Calculations on rhombohedral F₆InMo in R-3, No. 148 with r2SCAN+U yield a bulk over shear modulus of 1.12, a longitudinal sound speed of 3.36 km/s, a transverse sound speed of 2.14 km/s, a mean sound speed of 2.35 km/s, a Debye temperature of 288 K and a minimum lattice thermal conductivity of 0.72 W/(m K).
With r2SCAN+U, we obtain for monoclinic Cr₂FeO₈Sr in C2/m, No. 12 a bulk over shear modulus of 3.30, a longitudinal sound speed of 5.26 km/s, a transverse sound speed of 2.44 km/s, a mean sound speed of 2.75 km/s, a Debye temperature of 335 K and a minimum lattice thermal conductivity of 0.94 W/(m K).
With r2SCAN, we obtain for tetragonal lead titanate in P4mm, No. 99 a bulk over shear modulus of 1.66, a longitudinal sound speed of 4.16 km/s, a transverse sound speed of 2.40 km/s, a mean sound speed of 2.67 km/s, a Debye temperature of 336 K and a minimum lattice thermal conductivity of 0.89 W/(m K). When it is measured, the Debye temperature is 337 K (polycrystal, calorimetric, specific heat).
With r2SCAN, we obtain for TiIrCuZn in I-4m2 (remark: metallic, and in good metals electrons carry most of the heat) a bulk over shear modulus of 3.23, a longitudinal sound speed of 4.90 km/s, a transverse sound speed of 2.29 km/s, a mean sound speed of 2.58 km/s, a Debye temperature of 322 K and a minimum lattice thermal conductivity of 0.92 W/(m K).
Calculations on hexagonal N₂SnTi₄Zn in P-6m2, No. 187 with r2SCAN (remark: metallic, and in good metals electrons carry most of the heat) yield a bulk over shear modulus of 1.61, a longitudinal sound speed of 6.75 km/s, a transverse sound speed of 3.93 km/s, a mean sound speed of 4.36 km/s, a Debye temperature of 544 K and a minimum lattice thermal conductivity of 1.4 W/(m K).
Calculations on Gd3(SeO3)4F in P63mc with r2SCAN yield a bulk over shear modulus of 1.73, a longitudinal sound speed of 4.31 km/s, a transverse sound speed of 2.46 km/s, a mean sound speed of 2.74 km/s, a Debye temperature of 321 K and a minimum lattice thermal conductivity of 0.80 W/(m K).
With r2SCAN+rVV10, we obtain for monoclinic BiPTe₂Y₄ in P2/m, No. 10 (remark: metallic, and in good metals electrons carry most of the heat) a bulk over shear modulus of 1.64, a longitudinal sound speed of 4.46 km/s, a transverse sound speed of 2.59 km/s, a mean sound speed of 2.87 km/s, a Debye temperature of 281 K and a minimum lattice thermal conductivity of 0.58 W/(m K).
Calculations on tetragonal ordered Hf₀.₂Ti₀.₈Zn in P4/mmm, No. 123 with r2SCAN (remark: metallic, and in good metals electrons carry most of the heat) yield a bulk over shear modulus of 2.08, a longitudinal sound speed of 5.12 km/s, a transverse sound speed of 2.77 km/s, a mean sound speed of 3.09 km/s, a Debye temperature of 368 K and a minimum lattice thermal conductivity of 0.95 W/(m K).
With r2SCAN, we obtain for rhombohedral AgIn₃S₈Sn₂ in R3m, No. 160 a bulk over shear modulus of 5.21, a longitudinal sound speed of 3.87 km/s, a transverse sound speed of 1.51 km/s, a mean sound speed of 1.71 km/s, a Debye temperature of 177 K and a minimum lattice thermal conductivity of 0.46 W/(m K).
Calculations on orthorhombic Pt₅Zn in Cmmm, No. 65 with r2SCAN (remark: metallic, and in good metals electrons carry most of the heat) yield a bulk over shear modulus of 3.31, a longitudinal sound speed of 4.25 km/s, a transverse sound speed of 1.97 km/s, a mean sound speed of 2.22 km/s, a Debye temperature of 268 K and a minimum lattice thermal conductivity of 0.75 W/(m K).
With r2SCAN, we obtain for hexagonal BNdPt₂ in P6₂22, No. 180 (remark: metallic, and in good metals electrons carry most of the heat) a bulk over shear modulus of 3.35, a longitudinal sound speed of 4.04 km/s, a transverse sound speed of 1.87 km/s, a mean sound speed of 2.10 km/s, a Debye temperature of 243 K and a minimum lattice thermal conductivity of 0.65 W/(m K).
With r2SCAN+U, we obtain for orthorhombic CoO₄U in Imma, No. 74 a bulk over shear modulus of 2.01, a longitudinal sound speed of 4.84 km/s, a transverse sound speed of 2.65 km/s, a mean sound speed of 2.95 km/s, a Debye temperature of 380 K and a minimum lattice thermal conductivity of 1.1 W/(m K).
Calculations on trigonal Ag₂CrO₂ in P-3m1, No. 164 with r2SCAN+U (remark: metallic, and in good metals electrons carry most of the heat) yield a bulk over shear modulus of 3.35, a longitudinal sound speed of 5.06 km/s, a transverse sound speed of 2.34 km/s, a mean sound speed of 2.64 km/s, a Debye temperature of 333 K and a minimum lattice thermal conductivity of 0.98 W/(m K).
Calculations on Ba7Cu3H17 in P31c with r2SCAN yield a bulk over shear modulus of 1.99, a longitudinal sound speed of 3.54 km/s, a transverse sound speed of 1.94 km/s, a mean sound speed of 2.17 km/s, a Debye temperature of 253 K and a minimum lattice thermal conductivity of 0.64 W/(m K).
Calculations on tetragonal GaPt₉Ti₂ in P4/mmm, No. 123 with r2SCAN (remark: metallic, and in good metals electrons carry most of the heat) yield a bulk over shear modulus of 2.51, a longitudinal sound speed of 4.65 km/s, a transverse sound speed of 2.37 km/s, a mean sound speed of 2.66 km/s, a Debye temperature of 321 K and a minimum lattice thermal conductivity of 0.86 W/(m K).
Calculations on hexagonal Ca₂Mg₆Y in P6/mmm, No. 191 with r2SCAN (remark: metallic, and in good metals electrons carry most of the heat) yield a bulk over shear modulus of 1.60, a longitudinal sound speed of 5.34 km/s, a transverse sound speed of 3.11 km/s, a mean sound speed of 3.45 km/s, a Debye temperature of 338 K and a minimum lattice thermal conductivity of 0.70 W/(m K).